{"compound": "MoWO₃", "space_group": "R3c, #161", "method": "DFT-PBEsol", "bulk modulus B [GPa]": 306}
{"compound": "PdH", "space_group": "Fm-3m, #225", "method": "HSEsol", "bulk modulus B [GPa]": 209, "measured": "bulk modulus 159 GPa (X-ray diffraction to 100 GPa)"}